Zr₂GaSb₃ (P4̄m2, no. 115), +1.2% shear deformation between [100] and [001] | SevenNet-0 (machine-learned potential) (remark: without LO-TO splitting) | highest zone-center phonon 171 cm-1
CuInO(PO₄) (Pnma, no. 62) | r2SCAN meta-GGA (remark: without LO-TO splitting) | highest zone-center phonon 1141 cm-1
UAu2 (P6/mmm) | DFT (PBEsol) (remark: not the ground state; without LO-TO splitting) | highest zone-center phonon 147 cm-1
MnZnSe₂ (P4̄m2, no. 115) | optB86b-vdW (remark: not the ground state; without LO-TO splitting) | highest zone-center phonon 230 cm-1
BaAu₂O₄ (I4₁/a, no. 88) | r2SCAN meta-GGA (remark: without LO-TO splitting) | highest zone-center phonon 625 cm-1
Zn₂SiTe₄ (I4̄2m, no. 121) | r²SCAN+rVV10 (remark: without LO-TO splitting) | highest zone-center phonon 356 cm-1
KFeSe₂ (C2/c, no. 15) | r²SCAN+rVV10 (remark: without LO-TO splitting) | highest zone-center phonon 307 cm-1
RhCo₃Al₄ (P4/mmm, no. 123) | MACE-MPA-0 (machine-learned potential) (remark: without LO-TO splitting) | highest zone-center phonon 373 cm-1
LaFeO₂(O₂) (P1̄, no. 2) | r²SCAN+U (remark: has imaginary modes; without LO-TO splitting) | highest zone-center phonon 837 cm-1
Gd3Ga5O12 (Ia-3d) | r2SCAN meta-GGA (remark: without LO-TO splitting) | highest zone-center phonon 734 cm-1 [experiment: highest zone-centre phonon = 740.4 cm⁻¹ (295 K, Raman)]
TiV₂Ru (F4̄3m, no. 216) | PET-OMAD-S (machine-learned potential) (remark: without LO-TO splitting) | highest zone-center phonon 279 cm-1
La₂Zn₂SbAsO₂ (P4mm, no. 99) | r2SCAN meta-GGA (remark: without LO-TO splitting) | highest zone-center phonon 409 cm-1
TaMoN (P4/nmm, no. 129) | r2SCAN meta-GGA (remark: without LO-TO splitting) | highest zone-center phonon 591 cm-1
ScTa3Ag4 (I4mm) | DFT (PBEsol) (remark: without LO-TO splitting) | highest zone-center phonon 246 cm-1
CrB-type YGe (Cmcm, no. 63), uniaxial strain ∥ [100]: -3.6% | optB88-vdW (remark: without LO-TO splitting) | highest zone-center phonon 203 cm-1
ordered Ba₀.₅Sr₀.₅SO₄ (R3̄, no. 148), at 10 gigapascals | PET-MAD-S 1.6+D3(BJ) (machine-learned potential) (remark: without LO-TO splitting) | highest zone-center phonon 1180 cm-1
ZnCdSn2P2As2 (C2), +1% uniaxial strain along [001] | r2SCAN meta-GGA (remark: without LO-TO splitting) | highest zone-center phonon 327 cm-1
Rb₃SbTe₃ (R3m, no. 160), constrained to the Cs₃SbTe₃ lattice | DFT (PBEsol) (remark: without LO-TO splitting) | highest zone-center phonon 161 cm-1
Li₃Sc₃Ag₃Al₂Ga (Imm2, no. 44), (001) in-plane biaxial strain of +1%, no out-of-plane cell relaxation | r2SCAN meta-GGA (remark: without LO-TO splitting) | highest zone-center phonon 389 cm-1
CaMgNiF₆ (P3̄1c, no. 163) | r²SCAN+U (remark: without LO-TO splitting) | highest zone-center phonon 537 cm-1
SrAl12O19 (P63/mmc) | r2SCAN meta-GGA (remark: has imaginary modes; without LO-TO splitting) | highest zone-center phonon 886 cm-1
ScVO₂(SeO₃)₂ (P2₁/c, no. 14) | r2SCAN meta-GGA (remark: without LO-TO splitting) | highest zone-center phonon 964 cm-1
GaB₄P₄Sb (I4̄, no. 82) | r2SCAN meta-GGA (remark: without LO-TO splitting) | highest zone-center phonon 734 cm-1
NiNbTe (P3m1, no. 156), constrained to the NiSbTe lattice | r²SCAN+rVV10 (remark: without LO-TO splitting) | highest zone-center phonon 245 cm-1